compound & symmetry & case & experiment & theory & remark & result \\
\hline
Rb$_{3}$Ba$_{2}$PaS$_{6}$ & C2/m, no. 12 & - & - & r2SCAN+rVV10 & - & electrons per atom (filled shells, Rb 4p) 6.0; band centre from the valence band top (filled shells, Rb 4p) -10.01 eV; electrons per atom (filled shells, Ba 5p) 6.0; band centre from the valence band top (filled shells, Ba 5p) -11.53 eV; electrons per atom (filled shells, Pa 6d) 2.8; electrons per atom (filled shells, Pa 5f) 1.6 \\
MgIn$_{2}$S$_{4}$ & P$\bar{4}$2m, no. 111 & - & - & PBEsol & - & elastic constant C33 44.21 GPa; elastic constant C44 24.71 GPa; Poisson's ratio (Hill average) 0.286; longitudinal speed of sound in a polycrystal 4.026 km/s; transverse speed of sound in a polycrystal 2.202 km/s; elastic Debye temperature 251.3 K \\
a-Zr$_{0.48}$Ti$_{0.21}$Ga$_{0.16}$Al$_{0.15}$O$_{1.845}$ & - & - & - & r2SCAN+rVV10 & a learned potential made the glass & harmonic heat capacity (100 K) 0.192 J/(g K); harmonic heat capacity (150 K) 0.309 J/(g K); harmonic heat capacity (200 K) 0.404 J/(g K); harmonic heat capacity (250 K) 0.475 J/(g K); harmonic heat capacity (300 K) 0.527 J/(g K); harmonic heat capacity (400 K) 0.595 J/(g K) \\
ScTi2GaC & P4/mmm & - & - & r²SCAN & - & colour CIELAB (L*) 76; colour CIELAB (a*) 0.00; colour CIELAB (b*) -5; colour CIELAB (C*) 5 \\
Ta0.233Nb0.767N & P-6m2 & random alloy & - & r²SCAN & - & mixing energy -2.1 meV/atom; interaction parameter -0.023 eV per shared site; density 9.76 g/cm³; volume above Vegard's law 0.0 % \\
Co$_{4}$RhIr$_{3}$ & C2/m, no. 12 & - & - & r²SCAN & - & states at the Fermi level 1.06 per eV per atom \\
BaTm$_{2}$NiO$_{5}$ & Pnma, no. 62 & - & - & r2SCAN+U & - & electron mass (along c) 1.5 m_e; electron mass (along b) 2.5 m_e; electron mass (along a) 43 m_e \\
MgInF$_{3}$ & C2/m, no. 12 & - & - & r2SCAN+rVV10 & - & formation energy -2.99 eV per atom \\
H$_{4}$B$_{2}$O$_{4}$ & P2$_{1}$/c, no. 14 & - & - & HSE06 & - & lattice constant a 8.950 Å; lattice constant b 7.657 Å; lattice constant c 8.246 Å; cell angle β 127.26 degrees \\
Sc6Sb5Te & C2/m & - & - & r²SCAN & - & lattice constant a 7.203 Å; lattice constant b 12.48 Å; lattice constant c 7.205 Å; density 5.472 g/cm³; mean distance to the nearest neighbour 2.916 Å; β of the conventional cell 109.5 ° \\
trigonal Se & P3121 & +3% uniaxial strain along [0001] & unstrained Se (P3221): volume = 27.10 Å³/atom (diffraction) & LDA & doubtful: it relaxed to a cell whose proportions differ from the given one's by over 8% & volume 23.0 Å³ per atom \\
In4Bi5 & C2/m & - & - & r2SCAN+rVV10 & - & elastic constant (C11) 55.4 GPa; elastic constant (C12) 51.7 GPa; elastic constant (C13) 33.3 GPa; elastic constant (C22) 65.9 GPa; elastic constant (C23) 26.9 GPa; elastic constant (C33) 80.6 GPa \\